Simulation summary

Formula  Symmetry  Case  Functional  Magnetization M [Bohr magnetons per atom]  lab value
NiO  Fm-3m  -  r2SCAN+U  0.00  -
CsCrTeO6  P312, No. 149  5 GPa  DFT (PBEsol)  0.11  -
LaZnSbO  P4/nmm, No. 129  -  r2SCAN meta-GGA  0.00  -
ScNi4As2  P42/mnm, No. 136  -  r2SCAN meta-GGA  0.00  -
CeTeH  P63/mmc  -  MGGAC  0.33  -
Rb6I2BrCl2  C2/m  -  r2SCAN+rVV10  0.09  -
Cu4BrCl5  Pmmn  -  r2SCAN+U  0.20  -
Cs2PbCrCl6  I4/m, No. 87  -  r2SCAN+U+rVV10  0.00  -
YFe4Ge2  Pnnm  -  r2SCAN meta-GGA  1.40  -
CrMn2As4  C2/m, No. 12  -  r2SCAN meta-GGA  1.21  -
chalcopyrite CdGeAs2  -  -  r2SCAN+rVV10  0.00  -
FeNi3S4  P-43m, No. 215  -  r2SCAN meta-GGA  0.04  -
CuFeCl3Br  P1  -  HSE06 hybrid DFT  0.00  -
RbFeS2  Immm, No. 71  -  r2SCAN+rVV10  0.00  -
Fe2O3  Pna21, No. 33  -  r2SCAN+U  0.00  Fe2O3 (Pna21): saturation moment per atom = 0.09378 μB (nanostructure, 5 K, SQUID magnetometry)
Nb2Co  I4/mmm  -  r2SCAN meta-GGA  0.43  -